First-principles data

hcp Hf (space group P63/mmc), -1% biaxial strain in the (0001) plane
functional: PET-OMat-S (machine-learned potential)
strain energy: 2.824 meV/atom
half-trace of the in-plane stress tensor (compression negative): -2.046 GPa

niobium (Nb) (space group Im3̄m)
functional: LDA
average volume per atom: 17.0 Å3/atom
experiment: volume = 18.56 Å³/atom (diffraction)

cubic boron nitride, +2.4% [110] uniaxial strain, lateral dimensions fixed
functional: TPSS
hole eff. mass (directional harmonic avg.): 0.573 m_0
strain energy: 9.069 meV/atom
axial stress under uniaxial loading (tensile positive): 20.41 GPa

CsCl-type NbRu
functional: r2SCAN
D_calc: 10.17 g/cm^3
cohesive energy of the solid: 6.58 eV atom⁻¹
N(E_F): 1.26 per eV per atom

BeMnO₄Si (space group Pc)
functional: r2SCAN+U
maximum on-site magnetic moment: 4.14 Bohr magnetons
μ_0M_s: 0.00 T
energy by which FM order is favored over the best competing order: -7.6 meV per magnetic atom

Br₃CsCu₂ (space group Cmcm)
functional: r2SCAN+rVV10
D_calc: 4.95 g/cm^3
cohesive energy of the solid: 3.18 eV atom⁻¹

ClIZr (space group P3m1)
functional: r2SCAN+rVV10, from the optical spectrum
Drude plasma frequency: 2.50 eV

KLiPRb (space group P3̄m1)
functional: HSE06
calculated E_g (direct): 1.21 eV

Li4SeS (space group R-3m), 1 + 1 superlattice
functional: PET-OMat-S (machine-learned potential)
direction-averaged lattice contribution to the thermal conductivity at 300 K: 6.428 W/m-K
lattice thermal conductivity perpendicular to the c axis at 300 K: 6.994 W/m-K
c-axis κ_lat at 300 K: 5.297 W/m-K
lattice thermal conductivity (κ_xx + κ_yy + κ_zz)/3 at 300 K with one isotope per element: 6.728 W/m-K

barium bromoiodide (BaIBr) (space group P4/nmm)
functional: r2SCAN
formation energy from the elements: -2.33 eV atom⁻¹

CNi₂ (space group I4/mcm), at the lattice parameters of Ni₂B
functional: LDA (VWN)
density of states N(E) averaged over approximately E_F ± 0.2 eV: 0.533 states/eV per atom

Cr3Si-type Nb₃Sb
functional: PBE
remark: doubtful
density of states N(E) averaged over approximately E_F ± 0.2 eV: 0.487 states/eV per atom

CPbTi₂ MAX phase
functional: phonons alone in r2SCAN, at 300 K
electron λ_mfp (300 K, r2SCAN): 7.0 nm

BaMn3O4 (space group P21/m)
functional: r2SCAN+U
energy by which FM order is favored over the best competing order: -126 meV per magnetic atom

ordered Mg₀.₅Cd₀.₅Se (space group R3m)
functional: PBEsol
remark: without LO-TO splitting
ω_max(Γ): 278 cm-1

Pt4Ni2Ge3 (space group Amm2)
functional: PBE
calculated E_g: 0.00 eV